We ran r2SCAN+U on Ra2MnCmO6 (space group Fm-3m) and found that its convex hull distance ΔE_hull is 64 meV atom⁻¹, its DOS(E_F) is 0.25 per eV per atom, its γ_band is 0.71 ×10⁻⁴ k_B/K per atom, its mass density is 9.58 g/cm^3, its total magnetization is 9 μB per formula unit and its E_form (SOC) is -2.748 eV atom⁻¹.
When AlTaO4 (aluminum tantalate) (space group P2/c, monoclinic) is calculated with GGA-PBEsol, the lowest q = 0 optical phonon frequency ν_opt (minus sign if imaginary) is 121.4 cm-1, the average linear thermal expansion coefficient at 300 K is 4.069 ×10⁻⁶ K⁻¹, the Grüneisen parameter at 300 K is 0.906, the C_p(300 K) is 106.02 J/(mol K) and the entropy S at T = 298.15 K is 90.06 J/(mol K). As measured, AlTaO4 (C2/m) has a heat capacity of 97.08 J/(mol K) (polycrystal, 273 K, DSC).
We ran r2SCAN+rVV10 on BiPtTe (space group Pmn21) and found that its convex hull distance ΔE_hull is 15 meV atom⁻¹, its cohesive energy of the solid is 4.08 eV atom⁻¹, its DOS(E_F) is 0.51 per eV per atom, its γ_band is 3.63 mJ/(mol K²), its mass density is 11.3 g/cm^3 and its E_form (SOC) is -0.287 eV atom⁻¹. When BiPtTe (maslovite, Pa-3) is measured, the density is 11.81 g/cm³.
We ran r2SCAN, harmonic on Y2PtSi2 (space group C2/m, monoclinic) and found that its ω_upper/ω_lower of the lowest phonon gap (r2SCAN, 1 if none) is 1.07, its phonon zero-point energy computed with the r2SCAN functional is 33.9 meV atom⁻¹ and its phonon entropy at 298 K calculated with r2SCAN is 161.5 J/(mol K).
When Nb3Te2 (space group I4/mmm) is calculated with r2SCAN+rVV10, harmonic, the highest phonon frequency calculated with r2SCAN is 270 cm-1, the phonon entropy at 298 K calculated with r2SCAN is 178.0 J/(mol K) and the frequency of the most unstable phonon mode in r2SCAN with van der Waals corrections (negative, or 0 if none is unstable) is 0 cm-1.
We ran r²SCAN on Ca5MgIn4 (space group P4/mmm, tetragonal) and found that its convex hull distance ΔE_hull is 17 meV atom⁻¹, its cohesive energy of the solid is 2.66 eV atom⁻¹, its DOS(E_F) is 0.48 per eV per atom, its γ_band is 11.4 mJ/(mol K²) and its mass density is 3.94 g/cm^3.
When LaNiAu2 (space group Cmcm, orthorhombic) is calculated with PBEsol+DMFT, the electronic specific-heat coefficient γ is 6.772 mJ/(mol K²).
When Y6PTe5 (space group C2/m, monoclinic) is calculated with r2SCAN+rVV10, the convex hull distance ΔE_hull is 0.0 meV atom⁻¹, the cohesive energy of the solid is 5.18 eV atom⁻¹, the DOS(E_F) is 0.48 per eV per atom, the γ_band is 13.7 mJ/(mol K²), the mass density is 5.93 g/cm^3 and the E_form (SOC) is -1.659 eV atom⁻¹.
When La2Ag3Ga4Al (space group P-4m2) is calculated with r²SCAN, the convex hull distance ΔE_hull is 51 meV atom⁻¹, the cohesive energy of the solid is 3.62 eV atom⁻¹, the DOS(E_F) is 0.40 per eV per atom, the γ_band is 9.4 mJ/(mol K²) and the mass density is 7.20 g/cm^3.
We ran PBEsol+DMFT on CoRu (space group P-3m1) and found that its electronic specific-heat coefficient γ is 29.92 mJ/(mol K²).
When Fe2(C2O4)(HPO4)2·2H2O (space group P-1, triclinic) is calculated with r2SCAN+U+rVV10, the constant-volume heat capacity (Cv, 50 K) is 49 J/(mol K), the constant-volume heat capacity (Cv, 100 K) is 138 J/(mol K), the constant-volume heat capacity (Cv, 200 K) is 268 J/(mol K), the constant-volume heat capacity (Cv, 298 K) is 354 J/(mol K), the constant-volume heat capacity (Cv, 600 K) is 491 J/(mol K) and the constant-volume heat capacity (Cv, 1000 K) is 562 J/(mol K).
When Sc3TaN4 (space group P6_3/mmc, hexagonal) is calculated with r2SCAN, harmonic, at constant volume, the harmonic heat capacity C_V at 298 K (r2SCAN) is 145.6 J/(mol K).
When MnPd6Ga2 (space group C2/m, monoclinic) is calculated with r²SCAN, the convex hull distance ΔE_hull is 71 meV atom⁻¹, the cohesive energy of the solid is 4.24 eV atom⁻¹, the DOS(E_F) is 0.45 per eV per atom, the γ_band is 9.54 mJ/(mol K²) and the mass density is 10.47 g/cm^3.
We ran r²SCAN on SrMgPd2In4 (space group Amm2, orthorhombic) and found that its convex hull distance ΔE_hull is 65 meV atom⁻¹, its cohesive energy of the solid is 3.22 eV atom⁻¹, its DOS(E_F) is 0.28 per eV per atom, its γ_band is 5.28 mJ/(mol K²) and its mass density is 7.21 g/cm^3.
We ran r²SCAN on Y3Cu2In3 (space group P-62m, hexagonal) and found that its convex hull distance ΔE_hull is 49 meV atom⁻¹, its cohesive energy of the solid is 3.90 eV atom⁻¹, its DOS(E_F) is 0.52 per eV per atom, its γ_band is 9.92 mJ/(mol K²) and its mass density is 6.70 g/cm^3.
When TiMn2Ga (space group Fm-3m, cubic) (fixed TiRu2Ga cell) is calculated with PBEsol+DMFT, the electronic specific-heat coefficient γ is 59.48 mJ/(mol K²).
We ran r2SCAN+rVV10 on RbGa2Bi2 (space group I4/mmm) and found that its convex hull distance ΔE_hull is 14 meV atom⁻¹, its cohesive energy of the solid is 2.62 eV atom⁻¹, its DOS(E_F) is 0.13 per eV per atom, its γ_band is 1.55 mJ/(mol K²), its mass density is 6.51 g/cm^3 and its E_form (SOC) is -0.201 eV atom⁻¹.
We ran r²SCAN on MgSnF4 (space group P-1) and found that its vib. entropy (50 K) is 15.6 J/(mol K), its vib. entropy (100 K) is 46.8 J/(mol K), its vib. entropy (200 K) is 108.6 J/(mol K), its vib. entropy (298 K) is 157.2 J/(mol K), its vib. entropy (600 K) is 253.2 J/(mol K) and its vib. entropy (1000 K) is 328.2 J/(mol K).
When ordered Mg0.5Cd0.5Se (space group P-4m2, tetragonal) is calculated with harmonic phonons in HSE06 (as a correction to r2SCAN's), the upper-to-lower edge frequency ratio of the lowest phonon band gap (HSE06, 1 if no gap) is 1.28, the HSE06 zero-point energy is 29.0 meV atom⁻¹, the lattice vibrational entropy at 298 K from HSE06 harmonic phonons is 75.0 J/(mol K) and the isochoric phonon heat capacity at 298 K (harmonic, HSE06 hybrid functional) is 47.0 J/(mol K).
We ran PBEsol+DMFT on a (001)-oriented film of MnSi2 (manganese disilicide) (thickness of about 15 Å, with substitution of the outermost Si by Sn) and found that its electronic specific-heat coefficient γ is 13.890 mJ/(mol K²).
When Ti3GaC (space group Pm-3m, cubic) is calculated with PBEsol+DMFT, the electronic specific-heat coefficient γ is 8.495 mJ/(mol K²).
When Pd3Sn (space group R-3m) is calculated with PBEsol+DMFT, the electronic specific-heat coefficient γ is 1.524 mJ/(mol K²).
We ran r²SCAN on Sr3GaSn2 (space group Pnma, orthorhombic) and found that its convex hull distance ΔE_hull is 61 meV atom⁻¹, its cohesive energy of the solid is 3.13 eV atom⁻¹, its DOS(E_F) is 0.52 per eV per atom, its γ_band is 7.26 mJ/(mol K²), its mass density is 4.63 g/cm^3 and its E_form (SOC) is -0.680 eV atom⁻¹.
We ran r²SCAN on Na5Tm4Si4O16F (space group I-4) and found that its constant-volume heat capacity (Cv, 50 K) is 90 J/(mol K), its constant-volume heat capacity (Cv, 100 K) is 252 J/(mol K), its constant-volume heat capacity (Cv, 200 K) is 447 J/(mol K), its constant-volume heat capacity (Cv, 298 K) is 549 J/(mol K), its constant-volume heat capacity (Cv, 600 K) is 678 J/(mol K) and its constant-volume heat capacity (Cv, 1000 K) is 720 J/(mol K).